Calculated properties

Q: What does hybrid DFT (HSE06) give for M'-YTaO4 [P2/c] (-1% biaxial strain in the (010) plane)?
A: The calculated smallest direct gap is 6.133 eV.
In the lab, unstrained YTaO4 (C2/c) shows a band gap of 5.0 eV (transmittance).

Q: What does DFT (r2SCAN) give for Mg3Co2P2 [Cmcm]?
A: The net moment is 0.00 μB/atom.

Task: estimate the r²SCAN+rVV10 result for K8HI4Cl3 [R-3m].
Answer: calculated band gap with spin-orbit coupling 4.12 eV

Q: What does r²SCAN+rVV10 give for Tl3BSe3 [P21/m]?
A: The bulk modulus is 22 GPa.

Q: What does DFT-LDA give for a neutral Se-on-Zr antisite in Zr3TiIn3Se8 [R-3m] (30-atom cell, from the pure elements) (remark: doubtful: it includes the strain energy of another functional's geometry)?
A: The defect formation energy is 3.26 eV.

Q: What does r²SCAN+rVV10 give for C15H16N2 [P-1]?
A: The mean Bader basin volume (C) is 10.2 Å³, the mean Bader basin volume (H) is 6.3 Å³ and the mean Bader basin volume (N) is 14.7 Å³.

Q: What does r²SCAN+rVV10 give for a random alloy of Mg0.756Zn0.244Se [F-43m]?
A: The mixing energy is 10.0 meV/atom, the interaction parameter is 0.108 eV per shared site, the density is 3.74 g/cm³ and the volume above Vegard's law is 0.0 %.

Q: What does DFT (r2SCAN) give for Rh3Pt5 [Cmmm]?
A: The resistivity times mean free path along worst axis is 5.21 ×10⁻¹⁶ Ω m² and the spin polarisation of current is 5 %.

Q: What does DFT (r2SCAN) give for Ba8Pd8O23 [P-1] (remark: the magnetic order is undecided)?
A: The largest atomic moment is 0.18 μB.

Q: What does DFT (r2SCAN) give for zinc diphosphide [Pna21]?
A: The elastic constant (C44) is 66.6 GPa, the elastic constant (C55) is 49.2 GPa and the elastic constant (C66) is 48.9 GPa.

Q: What does r²SCAN+rVV10 give for Sr3Y3MgS8 [R-3m]?
A: The field gradient Vzz (Sr) is -3.12 ×10²¹ V/m², the field gradient's asymmetry (Sr) is 0.53, the quadrupole coupling size (Sr) is 23.0 MHz, the highest NQR line (Sr) is 3.75 MHz, the field gradient Vzz (Y) is 2.77 ×10²¹ V/m² and the field gradient's asymmetry (Y) is 0.86.

Q: What does hybrid DFT (HSE06) give for NaSr2AcF8 [Pmmm]?
A: The calculated least direct gap is 7.88 eV, the calculated band gap with spin-orbit coupling is 7.86 eV and the calculated least direct gap with spin-orbit coupling is 7.89 eV.